Calculated properties

| Formula | Symmetry | System | Functional | Remark | Result | experiment |
|---|---|---|---|---|---|---|
| tetragonal Rh3Ir | I4/mmm | - | r²SCAN | - | ε″ (interband, 3 eV) 16; ε″ (interband, 5 eV) 3.7 | - |
| tetragonal In8As | I4/mmm | - | r²SCAN | - | ε″ (interband, 0.5 eV) 199; ε″ (interband, 0.75 eV) 127; ε″ (interband, 1 eV) 81; ε″ (interband, 1.25 eV) 56; ε″ (interband, 1.5 eV) 41; ε″ (interband, 2 eV) 23 | - |
| B1 AgCl | - | -0.8% uniaxial strain along [111] | GFN1-xTB (tight binding) | - | mean atomic volume 21.7 Å3/atom | unstrained AgCl (Fm-3m): volume 21.33 Å³/atom (diffraction) |
| rhombohedral Sr2LaTaO6 | R-3 | - | PBEsol | without LO-TO splitting | highest optical phonon frequency at Γ 767 cm-1 | - |
| rhombohedral ordered GeTe0.75Se0.25 | R3m | at 300 K | r2SCAN+rVV10 | - | lattice thermal conductivity along the a axis 2.5 W/(m K); lattice thermal conductivity along [010] 2.5 W/(m K); κL along c 2.0 W/(m K) | - |
| orthorhombic LaY2P3 | Immm | - | r2SCAN+rVV10 | - | calculated density 4.65 g cm⁻³; energy above the convex hull of competing phases 27 meV per atom; cohesive energy per atom 5.76 eV per atom; Fermi-level density of states 0.06 per eV per atom | - |
| BaSr5O6 | C2/m | - | r²SCAN | - | energy above the hull (EAH) 16 meV per atom; cohesive energy per atom 5.26 eV per atom; calculated density 5.20 g cm⁻³ | - |
| cubic AlF3 | - | holes | HSE06 with spin–orbit coupling | - | Seebeck coefficient S at T = 900 K and doping concentration 1e+18 cm⁻³ 892 μV/K; Seebeck coefficient S at T = 900 K and doping concentration 1e+19 cm⁻³ 694 μV/K; Seebeck coefficient S at T = 900 K and doping concentration 1e+20 cm⁻³ 496 μV/K; Seebeck coefficient S at T = 900 K and doping concentration 1e+21 cm⁻³ 298 μV/K | - |
| triclinic NaMnCm3Ti3O12 | P1 | - | r2SCAN+U | - | Mn-projected spin moment magnitude from a calculation with spin-orbit coupling 4.08 Bohr magnetons; Cm-site μ_spin magnitude (incl. SO coupling) 6.19 Bohr magnetons | - |
| hexagonal Zr4InGeC2 | P-6m2 | - | r²SCAN | - | shear modulus 91.1 GPa; elastic modulus 224 GPa; Poisson's ratio 0.23; calculated density 6.84 g cm⁻³; bulk modulus under hydrostatic loading 138 GPa; universal elastic anisotropy index 0.00 | - |
| Cd4Hf3SnO12 | P-1 | -1.5% uniaxial strain along [001] | HSE06 | - | energy at which optical absorption first reaches 10 per micrometre 5.041 eV; reflectance R at λ = 589 nm 11.91 %; refractive index at 589 nm 2.054; imaginary part of the refractive index at 589 nm 0.000; refractive index at 193 nm 2.554; imaginary part of the refractive index at 193 nm 0.431 | - |
| tetragonal YPtGa6 | P4/mmm | - | r²SCAN | - | Y 4d contribution to N(EF) in states per eV per Y atom 0.36; Pt 5d contribution to N(EF) in states per eV per Pt atom 0.091; Ga 4s contribution to N(EF) in states per eV per Ga atom 0.065; Ga 4p contribution to N(EF) in states per eV per Ga atom 0.19 | - |
| monoclinic BaLaSb2S6 | P21/c | 121Sb Mössbauer spectrum | r2SCAN+rVV10 | - | average isomer shift relative to InSb -5.44 mm/s | - |
| Co4Al | I4/m | - | r²SCAN | - | shear modulus 71 GPa; elastic modulus 188 GPa | - |
| monoclinic CaAgSbTe3 | P21/m | point defect Sn_Sb, in the growth that favours it most | r2SCAN+rVV10 with HSE06 band edges | - | E_form at the VBM (q = 0) 0.56 eV; E_form at the VBM (q = -1) 0.56 eV | - |
| In2AlNAs2 | I-4m2 | +0.5% biaxial strain in the (001) plane | r²SCAN | - | εzz (z normal to the (001) plane) -0.581 % | - |